Simulation summary

compound & symmetry & system & method & volume [Å³ per atom] & lab value \\
\hline
AlLiCs$_{2}$Cl$_{6}$ & P-3m1 & - & r²SCAN+rVV10 & 26 & - \\
SnTi$_{2}$Ba$_{3}$O$_{9}$ & Cmm2 & - & RPBE & 14 & - \\
B2 ZrRu & Pm-3m & -3% biaxial strain in the (001) plane & PBE & 17 & unstrained ZrRu (Pm-3m): volume = 17.16 Å³/atom (diffraction) \\
Tc$_{3}$Nb$_{3}$Cs$_{2}$S$_{6}$ & P-6 & - & r²SCAN+rVV10 & 24 & - \\
B2 CoAl & Pm-3m & - & rSCAN & 11 & - \\
VO & P-6m2 & - & r²SCAN+U & 10 & VO (Fm-3m): volume = 8.57 Å³/atom (diffraction) \\
ZnGeI$_{2}$F$_{2}$ & C2 & - & r²SCAN+rVV10 & 28 & - \\
RhAgRb$_{2}$I$_{6}$ & P-3m1 & - & PBEsol & 38 & - \\